Calculated properties

Calculations on Cd2Ta2O7 [Fd-3m] with r²SCAN yield a position of the strongest infrared absorption band of 311 cm^-1, an I_IR of the strongest band of 6007 km/mol, a total IR intensity of 17504 km/mol and a wavenumber of the highest-lying longitudinal polar phonon of 751 cm^-1. Calculations on holes in Cs2YbCl4 [I4/mmm] with HSE06 + SOC (remark: The holes are so heavy that they may hop rather than move in bands, which the calculation assumes) yield a highest power factor normalised by the relaxation time at 300 K of 3.9 ×10¹⁰ W/(m K² s), a highest power factor normalised by the relaxation time at 600 K of 2.7 ×10¹⁰ W/(m K² s) and a highest power factor normalised by the relaxation time at 900 K of 1.9 ×10¹⁰ W/(m K² s). With r²SCAN+rVV10 and r²SCAN, we obtain for TlF (thallium fluoride) [Pbcm, orthorhombic] a Frohlich constant for electrons of 2.25, a polaron binding energy for electrons of 72 meV, an effective mass of the electron polaron of 0.59 mₑ, a hole Fröhlich coupling constant of 5.90 and an effective longitudinal optical phonon frequency of 31 meV. Calculations on NbIr [P4/mmm] (+1.6% biaxial strain in the (110) plane) with vdW-DF-cx yield an atomic volume of 16.0 A^3/atom. Experiment gives unstrained NbIr (P4/mmm) a volume of 15.65 Å³/atom (diffraction). Calculations on C₅H₅ClCuN₂O₃ [C2/c, monoclinic] with r²SCAN+rVV10 shifted to the HSE06 gap yield a long-wavelength refractive index of 1.79, a high-frequency dielectric constant ε_∞ of 3.22, a n(589 nm) of 1.84, a Δn(λ → ∞) of 0.253, a birefringence at 589 nm of 0.280 and an Abbe no. of 22. Calculations on CuC10N2H8Cl4 [P-1] with r²SCAN+rVV10 shifted to the HSE06 gap yield a long-wavelength refractive index of 1.77, a high-frequency dielectric constant ε_∞ of 3.13, a n(589 nm) of 1.80, a Δn(λ → ∞) of 0.303, a birefringence at 589 nm of 0.323 and an Abbe no. of 30. With r²SCAN, we obtain for CuAu₃ [Imm2, orthorhombic] a ρ_calc of 16.76 g/cm^3, a mean distance to the closest neighbouring atom of 2.686 Å, an a of 2.859 Å, a unit-cell edge length b of 9.412 Å, a cell length c of 4.819 Å and a minimum distance from Au to any other atom of 2.665 Å. Calculations on 1T-platinum disulfide with HSE06+D3 (remark: doubtful) yield a reciprocal of the direction-averaged inverse hole effective mass of 1.197 mₑ. With r²SCAN+rVV10 with HSE06 band edges, we obtain for a rhombohedral InSe(0001)/In₂Se₃(101̄0) heterostructure a ΔE_v (InSe relative to In₂Se₃) of 0.57 eV and a ΔE_c (InSe relative to In₂Se₃) of -0.17 eV. With r²SCAN+rVV10 with HSE06 band edges, we obtain for the V_S defect in BiAgP₂S₆ [P1̄, triclinic] (most favourable growth environment for this defect, position 2i, (x, y, z) = (0.18, 0.82, 0.08)) (remark: further charges may be stable) a formation energy (E_F = E_g/2) of 0.87 eV. Calculations on Ir₄SrBaGe₄ [Cmmm, orthorhombic] with PBEsol yield a ΔE_f of -0.63 eV/atom. Calculations on Y2Au2Te [P-6m2] with LDA yield a DOS near E_F (about ±0.2 eV) of 0.973 states/eV per atom.